DFT results

CaPbS2 (P4/mmm) by HSE06 hybrid DFT → calculated electronic band gap 1.09 eV
rhombohedral Zr2Pd3Au3 (R32) by r2SCAN meta-GGA → mean Zr Bader volume 12.9 Å³, mean Pd Bader volume 17.8 Å³, mean Au Bader volume 20.1 Å³
tetragonal Sr3Mo2Se7 (I4/mmm) by GAM → calculated electronic band gap 0.00 eV
triclinic C5H9N3S (P-1) by r²SCAN+rVV10 → C45 -4.0 GPa, C46 4.8 GPa, C56 -2.4 GPa
orthorhombic YCuZrS4 (Imma) by r2SCAN meta-GGA → Y RMS displacement per axis at 298 K 0.094 Å, Cu RMS displacement per axis at 298 K 0.119 Å, Zr RMS displacement per axis at 298 K 0.088 Å, S RMS displacement per axis at 298 K 0.089 Å
orthorhombic YPb2 (Cmcm) by AM05 → DOS within ~0.2 eV of E_F 0.505 states/eV per atom
1T-NiTe2 (P-3m1) by r²SCAN+rVV10 → volume 22.7 Å³ per atom; vs expt.: volume 22.94 Å³/atom (diffraction)
monoclinic La2WO6 (C2/c) by r2SCAN meta-GGA → C46 9.0 GPa
LiVSiO4 (Cmcm) by r²SCAN+U → formation enthalpy -2.77 eV/atom
orthorhombic Mg3Nb2O8 (Cmce), O_i by r²SCAN with HSE06 band edges → ZPL (e⁻ capture at q = 0) 3.08 eV, classical barrier height E_b for radiationless electron capture at defect charge 0 0.00 eV
triclinic C12H13N3S (P-1) by r²SCAN+rVV10 → EFG tensor eigenvalue V_zz for S -21.7 ×10²¹ V/m², η of the EFG at S 0.84, magnitude of the S quadrupole coupling constant 36.4 MHz, highest S NQR frequency 20.2 MHz
orthorhombic YF3 (Pnma), O_F, 4c site (0.48, 0.25, 0.91) by r²SCAN with HSE06 band edges → no. of unpaired electrons for defect charge +1 2, no. of unpaired electrons for defect charge 0 1, no. of unpaired electrons for defect charge -1 0.00
rhombohedral Ba4N2F (R-3m) by r²SCAN+rVV10 → formation enthalpy -1.43 eV/atom
rhombohedral Mg2SeTe (R-3m), ε_biax = -2.4% in the (0001) plane by HSEsol → calculated electronic band gap 0.91 eV
CsTaB2O6 (Pmn21), electrons by r²SCAN+SOC → Seebeck coefficient α for a doping density of 1e+18/cm³ at 300 K -476 uV/K, Seebeck coefficient α for a doping density of 1e+19/cm³ at 300 K -282 uV/K, Seebeck coefficient α for a doping density of 1e+20/cm³ at 300 K -124 uV/K, Seebeck coefficient α for a doping density of 1e+21/cm³ at 300 K -43 uV/K
cubic YMnCo4 (F-43m), neutral Co_Y, 24-atom supercell, referenced to the pure elements by DFT (PBEsol) → energy of formation 1.79 eV
Li6OTe2 (P-3m1) by PBEsol+D4 → formation enthalpy -1.27 eV/atom
rhombohedral Rb3VTe3Se (R3m) by r²SCAN+rVV10 → E_hull 70 meV/atom, E_coh 3.18 eV/atom, calculated density 4.08 g/cc, energy of formation including the spin-orbit interaction -0.967 eV/atom
CaIrAlSi2 (I-4m2) by r2SCAN meta-GGA → average Ca Bader charge 1.36 e, average Ir Bader charge -1.89 e, average Al Bader charge 2.06 e, average Si Bader charge -0.76 e
La5Ag4Zn (P4/mmm) by r2SCAN meta-GGA → Fermi-level density of states 0.77 per eV per atom
hexagonal Ca2TeSe(11-28) surface (P63/mmc) by r²SCAN+rVV10 → surface energy 0.72 J/m2
tetragonal CdO (I4/m) by r²SCAN+SOC → SOC-induced valence-band spin splitting 0.00 meV, valence-band spin-splitting coefficient α 0.00 eV Å, SOC-induced conduction-band spin splitting 0.00 meV, spin-splitting coefficient α_CB 0.00 eV Å
monoclinic RbMoS2 (P21/m) by r²SCANh → volume 22.9 Å³ per atom
orthorhombic SrPtIn4(010) surface (Cmcm), top layer 2 In, then In by r2SCAN meta-GGA → vacuum work function 4.08 eV
orthorhombic Sr3Ni4As4 (Immm) by r2SCAN meta-GGA → plasma energy 3.05 eV, RMS Fermi velocity 3.30 ×10⁵ m/s, bulk resistivity × electron mean free path 18.6 ×10⁻¹⁶ Ω m², smallest intraband plasma frequency 2.35 eV, plasma frequency along the direction where it is highest 3.69 eV, figure of merit ρλ along the optimal transport axis 13.9 ×10⁻¹⁶ Ω m²
tetragonal CaYCo4P4 (P4/mmm) by r2SCAN meta-GGA → real permittivity ε′ at 633 nm 3.7, optical dielectric constant (imaginary part, 633 nm) 15
trigonal K2Al2As2O7 (P-3m1) by r²SCAN shifted to the HSE06 gap → n_o(589 nm) 1.71, real part of the refractive index for E ∥ c at 589 nm 1.65
monoclinic Ba2Ti3O8(021) surface (C2/m) by r2SCAN meta-GGA → surface energy 0.55 J/m2
BaSrMnS3 (Pnma), at 600 K by r²SCAN+rVV10 → κ_lat (a axis) 1.3 W/m-K, κ_L along b 1.6 W/m-K, LTC along the c-axis 1.0 W/m-K
cubic Fr2KCrF6 (Fm-3m) by r²SCAN+U → EFG tensor eigenvalue V_zz for Fr 0.00 ×10²¹ V/m², EFG tensor eigenvalue V_zz for K 0.00 ×10²¹ V/m², EFG tensor eigenvalue V_zz for Cr 0.00 ×10²¹ V/m², EFG tensor eigenvalue V_zz for F 7.71 ×10²¹ V/m², η of the EFG at F 0.00
tetragonal RbAl(NH2)4 (P4/n), free holes by r²SCAN+SOC (remark: The holes are so heavy that they may hop rather than move in bands, which the calculation assumes) → highest power factor normalised by the relaxation time at 300 K 12 ×10¹⁰ W/(m K² s), highest power factor normalised by the relaxation time at 600 K 17 ×10¹⁰ W/(m K² s), highest power factor normalised by the relaxation time at 900 K 17 ×10¹⁰ W/(m K² s)
cubic La12Fe6Sn (Im-3) by r2SCAN meta-GGA → average La Bader charge 0.81 e, average Fe Bader charge -1.24 e, average Sn Bader charge -1.95 e